DFT results

| crystal | symmetry | case | functional | remark | result | measured |
|---|---|---|---|---|---|---|
| Ti4IrCu | P4/mmm, #123 | - | SevenNet-l3i5 (machine-learned potential) | - | ΔH_f -0.43 eV/atom | - |
| Cs2Ag2TiS4 | P4_2/mcm, #132 | - | vdW-DF3-opt2 | - | computed band-gap energy 1.48 eV | band gap = 2.44 eV (optical absorption) |
| Cu3TaTe4 (copper tantalum telluride) | P-43m, #215 | Sb on the Te site, at the allowed chemical potentials that minimize its formation energy | r2SCAN+rVV10 with HSE06 band edges | - | formation energy (charge 0, Fermi level at VBM) 1.41 eV; formation energy (charge -1, Fermi level at VBM) 1.68 eV | - |
| cubic HfO2 (110)/orthorhombic InOF (101) junction | - | - | r2SCAN+rVV10 | - | separation work 1.83 J/m²; minimum atom–atom distance between film and substrate 2.08 Å; interface dipole potential -0.701 eV | - |
| InGa3Te2Se2 | R3m, #160 | (0001) plane strained biaxially by +1% | DFT (LDA) | - | strain energy 1.481 meV/atom; average in-plane normal stress (+ tensile, − compressive) 0.867 GPa | - |
| Ag3ZnCr8Se16 | R3m, #160 | - | DFT-r2SCAN | - | logarithmic volume derivative of the magnetic moment 0.58; B 73.3 GPa | - |
| RbNa3S2 | C2/m, #12 | - | r2SCAN+rVV10 | - | distance to the convex hull 70 meV/atom; cohesive energy of the solid 2.94 eV/atom; crystallographic density D_x 2.49 g cm⁻³ | - |
| HfSeS4 | P2/m, #10 | - | PET-OMAD-S+D3(BJ) (machine-learned potential) | - | volume per atom 20.0 Å^3/atom | - |
| InV2Cl6 | P-31m | (10-12) surface | DFT-r2SCAN | - | work function φ 5.26 eV | - |
| Cs2TlMnICl5 | P4/mmm | - | r2SCAN+rVV10 | - | total magnetic moment per atom 0.00 μB/atom | - |
| MgPd7Te2 | I4/mmm, #139 | - | DFT-r2SCAN | - | ΔH_f -0.39 eV/atom | - |
| a-Ta-Si-Hf-O (cation ratio Ta:Si:Hf = 44:37:19) | - | - | r2SCAN+rVV10 | a learned potential made the glass | mass density ρ_m 5.89 g cm⁻³ | - |
| SrAu2F8 | I422, #97 | - | DFT-r2SCAN | - | valence-band separation E_v1 − E_v2 0.00 eV | - |
| GaVSe3 | P21/m | - | r2SCAN+rVV10 | - | CB effective mass m_n* within the layers 1.7 m₀; density-of-states mass of conduction electrons 3.2 m₀; conduction band effective density of states N_c at 300 K 1.5e+20 cm⁻³; energy offset of the next same-spin conduction band 0.00 eV; hole effective mass m_h* 1.7 m₀; hole eff. mass (in-plane) 1.3 m₀ | - |
| C13H11Cl2NO4 | P-1, #2 | - | r2SCAN+rVV10 | - | electric field gradient V_zz at N 2.36 ×10²¹ V/m²; quadrupole asymmetry parameter for nitrogen 0.02; magnitude of e²qQ/h at the N site 1.17 MHz; highest zero-field quadrupole resonance frequency of the N nuclei 0.882 MHz | - |
| ScMnP | P-62m | - | DFT-r2SCAN | - | position of the reflectivity dip 460 nm; dip reflectivity R_dip 36 % | - |
| 1T-zirconium(IV) sulfide | - | electrons as charge carriers | r2SCAN + spin-orbit coupling | The undoped crystal's own electrons and holes change the coefficient by 10 μV/K or more up to 10¹⁸ per cm³ at 900 K, and the second set's often at heavier doping and lower temperature too. Those values hang on the gap, and on giving electrons and holes the same relaxation time. r2SCAN usually makes a gap too narrow. HSE06 gives these bands a gap of 1.66 eV | (S²σ/τ)_max at T = 300 K subject to abs(S) ≥ 100 μV/K 22 ×10¹⁰ W/(m K² s) | - |
| Ba4Au2O | P2_1/m, #11 | - | DFT-HSE06 | - | computed band-gap energy 0.00 eV | - |
| SnH6S2Cl6 | P2_13, #198 | (210) facet | r2SCAN+rVV10 | perhaps lowered by a distortion | surface energy 0.20 J/m² | - |
| Y7CoCl12 | R-3 | - | r2SCAN+rVV10 | - | conduction-band effective mass 5.80 m₀ | - |
| Rb2KVS4 | Pmmn, #59 | - | DFT-HSE06 | - | computed band-gap energy 2.31 eV | - |
| LaZnIn3 | I-4m2, #119 | - | DFT-r2SCAN | - | computed band-gap energy 0.00 eV | - |
| Ba4FeRuO8 | Cmmm, #65 | - | r2SCAN+U | - | Weiss temperature -70 K | - |
| V2IrPd | P4/mmm, #123 | - | DFT-r2SCAN | - | D(E_F) with spin-orbit interaction 0.74 per eV per atom | - |
| BOS | P1, #1 | - | r2SCAN+rVV10 | - | electron effective mass along a 0.13 m₀; m_e* at 12° from the ab-plane normal 39 m₀; m_e* at 22° from the (010) plane normal 49 m₀ | - |
| Ag7TeSe3 | Cm, #8 | - | DFT-r2SCAN | - | 4d orbital population per Ag atom (occupied states) 9.8; normalized first moment of the occupied Ag 4d projected density of states about E_F -3.87 eV; 5s orbital population per Te atom (occupied states) 1.8; normalized first moment of the occupied Te 5s projected density of states about E_F -11.39 eV; 5p orbital population per Te atom (occupied states) 4.7; normalized first moment of the occupied Te 5p projected density of states about E_F -2.69 eV | - |
| Y3Ag4Sn4 | C2/m, #12 | - | DFT-r2SCAN | - | total magnetic moment per atom 0.00 μB/atom | - |
| MgSnSb2 | I-42d, #122 | - | r2SCAN+rVV10 and r2SCAN | - | electron polaron coupling constant α 0.071; electron polaron stabilization energy 1.8 meV; effective mass of the electron polaron 0.078 m₀; Fröhlich polaron coupling constant for holes 0.129; binding energy E_pol of a hole polaron 3.3 meV; mean LO phonon frequency ω_LO 25 meV | - |
| La6Mg2CoN | I4/m, #87 | - | DFT-r2SCAN | - | electric field gradient V_zz at Mg 0.33 ×10²¹ V/m²; quadrupole asymmetry parameter for magnesium 0.00; magnitude of e²qQ/h at the Mg site 1.57 MHz; highest zero-field quadrupole resonance frequency of the Mg nuclei 0.472 MHz; electric field gradient V_zz at Co 5.63 ×10²¹ V/m²; quadrupole asymmetry parameter for cobalt 0.00 | - |
| Sc2CoPt | Fm-3m, #225 | - | DFT-r2SCAN | - | Drude plasma energy ħΩ_p 4.30 eV; RMS Fermi velocity 6.11 ×10⁵ m/s; ρ_0λ product 17.0 ×10⁻¹⁶ Ω m²; spin polarization of the current 92 % | - |
| Y2MoO6 | P2/c, #13 | - | r2SCAN+U | - | ΔH_f -3.17 eV/atom | - |
| RbKSe5 | Cm, #8 | - | DFT-r2SCAN | - | volume per atom 30.5 Å^3/atom | - |